Calculated properties

compound; space group; system; method; remark; result; measured
interstitial F at the SiO2/Si0.75Ge0.25(001) interface; -; 1.66·10¹⁴ at./cm²; DFT-HSE06; "another sort of site lies lower; includes band bending; a lone dopant may differ; an idealized interface; this method failed its lab check"; dopant-induced potential step at the SiO2/Si0.75Ge0.25 interface (positive when SiO2 bands rise relative to Si0.75Ge0.25) 0.19 eV; -
Cu9Zn2Ga; P4/mmm; -; DFT-r2SCAN; -; "G 45.7 GPa; Young's modulus 124 GPa; Poisson's ratio ν 0.36; ρ 8.91 g/cm^3; K 149 GPa; AU 3.6"; -
C10H10N2S6; P-1; -; r2SCAN+rVV10 shifted to the HSE06 gap; -; "static index of refraction (electronic only) 2.43; clamped-ion dielectric permittivity ε(∞) 5.92; refractive index at 589 nm 2.23; static electronic birefringence 1.180; optical anisotropy Δn (589 nm) 0.706; photon energy hν at the 1 per micron onset of direct absorption 1.34 eV"; -
AgSbO3; Fd-3m; -; vdW-DF-cx; -; E_form -1.01 eV/atom; -
Ruddlesden-Popper Sr3Mo2O7; I4/mmm; -; DFT-r2SCAN; -; "nearest-neighbour bond length d(Mo–O) 1.98 angstrom; nearest-neighbour bond length d(Sr–O) 2.43 angstrom"; -
Ti2AlC/4H-SiC(000-1) Schottky contact; -; -; DFT-r2SCAN; -; interfacial energy -1.02 J/m2; -
Ti6BeSb2; P-62m; -; DFT-r2SCAN; -; "Drude plasma frequency 2.27 eV; rms band velocity at the Fermi level 2.40 ×10⁵ m/s; product of electrical resistivity ρ and carrier mean free path λ 23.5 ×10⁻¹⁶ Ω m²; minimum plasma frequency 1.41 eV; largest principal plasma frequency 3.38 eV; ρλ along the most favorable axis 10.3 ×10⁻¹⁶ Ω m²"; -
R-3m NaYS2(0001) on P-3m1 CaMg2Bi2(0001); -; -; r2SCAN+rVV10 with HSE06 band edges; -; valence band offset of NaYS2 with respect to CaMg2Bi2 -2.72 eV; -
Gd2Cu2In; P4/mbm; -; DFT-r2SCAN; -; bulk modulus K 75 GPa; -
non-crystalline Si-Ti-Te-O (cation ratio Si:Ti:Te = 35:7:58); -; -; r2SCAN+rVV10; "a learned potential made the glass; this method failed its lab check; its conductivities tend to be low"; Allen–Feldman thermal conductivity κAF at T = 600 K 0.646 W/(m·K); -
2H-NbTe2; -; -; r2SCAN+rVV10; -; N(EF) 0.47 per eV per atom; -
TaMn; Pm-3m; double counting: fixed, bands: r2scan, kelvin: 600, wavelength: 5000; r2SCAN+DMFT at 600 K with a fixed double counting, paramagnetic, from the conductivity under 0.5 eV; -; DMFT plasma frequency from the optical conductivity below 0.5 eV 4.50 eV; -
CsFePdF6; P312; -; r2SCAN+U; -; "absolute difference between majority- and minority-spin VBM energies 0.26 eV; energy of the other spin channel's band edge above the conduction band minimum 0.31 eV"; -
TiMoN (100) surface; P4/nmm; slab thickness = 7.6 Å; DFT-PBEsol; -; γ_surf 2.89 J/m2; -
Ba2TiSi2O8; P4bm; Tb incorporated on the Ba sublattice; DFT-HSE06; 4f levels left out; "(0/+1) donor level above the valence band 4.69 eV; (0/+1) donor level below the conduction band 1.15 eV"; -
Cs2KYBr6; P2_1/c; -; r2SCAN+rVV10; -; "number of electrons in occupied 5p states per Cs atom 6.0; normalized first moment of the occupied Cs 5p projected density of states about the VBM -6.27 eV; number of electrons in occupied 3p states per K atom 6.0; normalized first moment of the occupied K 3p projected density of states about the VBM -11.48 eV; number of electrons in occupied 4d states per Y atom 1.7; number of electrons in occupied 4p states per Br atom 5.6"; -
LaCuAl2Ga; I4mm; (001) in-plane biaxial strain of +3%; rMS-RPBEl; -; mean atomic volume 20.0 Å³ per atom; -
RbMgBO3; C2/m; -; a hybrid's calculation of manganese's light (HSE06 ΔSCF on r2SCAN+U's structure, scaled to measurement); -; Mn²⁺ emission energy 2.19 eV; -
Na2SiSeO6; R3; -; r2SCAN+D3(BJ); -; "wavenumber of the lowest-lying optical phonon at the Brillouin zone centre (negative if imaginary) 211.5 cm⁻¹; mean clamped-ion dielectric constant 3.049; long-wavelength index of refraction (isotropic average) 1.746; linear birefringence (e-ray index minus o-ray index) -0.201"; -
Bi4Sb2S9; C2/c; -; DFT-HSE06; -; "clamped-ion dielectric permittivity ε(∞) 9.40; refractive index n 3.07; Δn 0.210; optical reflectivity at photon energies below Eg 0.258; electronic part of the polarisability (αel) 73.1 Å³ per formula unit"; -
Ca2Ni6SiB; R-3m; -; DFT-r2SCAN; -; "average QTAIM atomic volume of Ca 13.0 Å^3; average QTAIM atomic volume of Ni 14.9 Å^3; average QTAIM atomic volume of Si 15.9 Å^3; average QTAIM atomic volume of B 8.6 Å^3"; -
Sm3Si2B12 (010) surface; Cmmm; -; DFT-r2SCAN; -; γ_surf 1.47 J/m2; -
NbW5Mo2; I4/mmm; -; DFT-r2SCAN; -; mean atomic volume 16.1 Å³ per atom; -
Ti3VAl2C2; P3m1; -; DFT-r2SCAN; -; "real part of the dielectric constant at a wavelength of 633 nm 5.2; absorptive part ε2 of the complex permittivity for 633 nm light 15"; -
Sr3CoRuO6; C2/c; -; r2SCAN+U; -; "EFG Vzz (Co) -5.56 ×10²¹ V/m²; EFG asymmetry (Co) 0.78; magnitude of the Co quadrupole coupling constant 56.5 MHz; highest zero-field quadrupole resonance frequency of the Co nuclei 11.3 MHz; EFG Vzz (Ru) 12.1 ×10²¹ V/m²; EFG asymmetry (Ru) 0.18"; -
CaPd5In2; I4/mmm; -; DFT-r2SCAN; -; bulk modulus K 113 GPa; -
Ba3Ge2P4; P2_1/c; -; DFT-r2SCAN; -; clamped-ion dielectric permittivity ε(∞) 9.29; -
BaMnO4; Pnma; -; DFT-r2SCAN; -; "ρ 4.67 g/cm^3; energy above the lowest-energy combination of other phases -19 meV atom⁻¹"; density 4.85 g/cm³
melilite-type Ho2Be2SiO7; -; -; DFT-r2SCAN; -; "Ho RMS displacement per axis at 0 K 0.030 angstrom; Be RMS displacement per axis at 0 K 0.056 angstrom; Si RMS displacement per axis at 0 K 0.038 angstrom; O RMS displacement per axis at 0 K 0.052 angstrom"; -
ZrNiCuSi2; I-4m2; +2.4% [100] uniaxial strain, lateral dimensions fixed; SOGGA; -; "density of states N(E) averaged over approximately EF ± 0.2 eV 0.278 states/eV per atom; E_strain 6.168 meV atom⁻¹; σ (uniaxial, tension positive) 6.187 GPa"; -
Nb4Ni2N; Fd-3m; -; DFT-r2SCAN; -; "average on-site force constant of Nb 226 N/m; average on-site force constant of Ni 136 N/m; average on-site force constant of N 252 N/m"; -
Mg2CuSn; P2_1/m; -; DFT-r2SCAN; -; "interband contribution to ε2 at 3 eV 17; interband contribution to ε2 at 5 eV 3.8"; -